Simulation summary

Within rSCAN, C2 Hf1 Si1 in No. 156 (+3% uniaxial strain along [1-100]) is found to have a V/N of 13.2 Å³ per atom.
Within GFN1-xTB (tight binding), C3 Ge5 in No. 215 is found to have a V/N of 15.3 Å³ per atom.
As2 K2 Zn1 in No. 15 was studied in HSEsol, where its V/N equals 28.1 Å³ per atom.
Ge1 S1 Sn1 Te1 in No. 8 was studied in DFT (PBE), where its V/N equals 27.0 Å³ per atom.
Within MACE-MPA-0 (machine-learned potential), wurtzite CdSe in P63mc is found to have a V/N of 30.3 Å³ per atom. Measurements on it find a volume of 28.05 Å³/atom (diffraction).
Within r2SCAN meta-GGA, Gd1 Mg3 Tl4 in No. 123 is found to have a V/N of 24.7 Å³ per atom.
Br6 Sn1 Th1 in No. 2 was studied in r2SCAN+rVV10, where its V/N equals 31.0 Å³ per atom.
half-Heusler MgPdSb in F-43m was studied in DFT-LDA, where its V/N equals 19.9 Å³ per atom.
Cl1 Co9 in No. 129 was studied in DFT (PBE), where its V/N equals 13.1 Å³ per atom.
Within DFT (PBE), O4 Sr1 W1 in No. 141 is found to have a V/N of 17.4 Å³ per atom.
Br1 K1 O3 in No. 160 (+3.6% biaxial strain in the (0001) plane) was studied in DFT (PBEsol), where its V/N equals 17.2 Å³ per atom. In experiments on unstrained Br1 K1 O3 (R3m), the volume is 16.95 Å³/atom (diffraction).
AlB2-type VB2 in P6/mmm was studied in PET-OMAD-S (machine-learned potential), where its V/N equals 7.7 Å³ per atom. When VB2 (P6/mmm) is measured, the volume is 7.93 Å³/atom (295 K, diffraction).
Cu2Be3S5 in I-4m2 was studied in DFT (PBE), where its V/N equals 15.7 Å³ per atom.
I3 La3 Os1 in No. 11 was studied in DFT (PBE), where its V/N equals 38.4 Å³ per atom.
Li2O in Fm-3m (at 10 GPa) was studied in rigid-ion Morse (force field), where its V/N equals 7.7 Å³ per atom. In experiments on Li2O (Fm-3m) at ambient pressure, the volume is 8.23 Å³/atom (diffraction).
Within r2SCAN meta-GGA, Cs1 Pd1 Sn4 in No. 140 is found to have a V/N of 33.2 Å³ per atom.
Pr2ONI in I-4m2 was studied in r2SCAN meta-GGA, where its V/N equals 24.4 Å³ per atom.
K1 S3 Ta1 in No. 221 was studied in PET-MAD-S 1.6 (machine-learned potential), where its V/N equals 22.7 Å³ per atom.
Mg1 Se4 Si1 Tl2 in No. 121 was studied in r2SCAN+rVV10, where its V/N equals 26.2 Å³ per atom.
Within r2SCAN+rVV10, Tl5Tm2Bi3Te10 in C2/m is found to have a V/N of 34.7 Å³ per atom.
polar orthorhombic HfO$_{2}$ in No. 29 was studied in DFT-LDA, where its V/N equals 10.6 Å³ per atom. As measured, HfO2 (P21/c) has a volume of 11.53 Å³/atom (diffraction).
O2 S1 Se1 Sr2 in No. 9 (+1% biaxial strain in the (001) plane) was studied in DFT (PBEsol), where its V/N equals 21.1 Å³ per atom.
Within vdW-DF3-opt2, ilmenite CdTiO$_{3}$ is found to have a V/N of 11.9 Å³ per atom. In experiments on it, the volume is 11.85 Å³/atom (diffraction).
Within r2SCAN+D4, alpha-MoCl$_{3}$ (no spin) is found to have a V/N of 22.2 Å³ per atom. As measured, MoCl3 (C2/m) has a volume of 22.22 Å³/atom (diffraction).
Within DFT (PBE), B3 H11 Li2 in No. 1 is found to have a V/N of 8.8 Å³ per atom.
cuprite (Cu$_{2}$O) was studied in r2SCAN meta-GGA, where its V/N equals 12.9 Å³ per atom. Experimentally, it has a volume of 12.97 Å³/atom (diffraction).
CsCl-type RbI in No. 221 was studied in DFT (PBEsol), where its V/N equals 41.3 Å³ per atom. In the lab, RbI (Fm-3m) shows a volume of 49.21 Å³/atom (diffraction).
B2 Be3 Os1 in No. 160 was studied in r2SCAN meta-GGA, where its V/N equals 7.9 Å³ per atom.
Within DFT-LDA, ordered Sc$_{0.5}$Ga$_{0.5}$N in No. 156 is found to have a V/N of 12.5 Å³ per atom.
L12 ScAl3 in Pm-3m (at 5 GPa) was studied in LAK, where its V/N equals 16.4 Å³ per atom.
Au2 Lu1 in No. 139 was studied in CHGNet 0.3.0 (machine-learned potential), where its V/N equals 20.5 Å³ per atom.
Within PBEsol+D3(BJ), hcp Rb in P63/mmc is found to have a V/N of 79.4 Å³ per atom. In experiments on Rb (Im-3m), the volume is 88.37 Å³/atom (77 K, diffraction).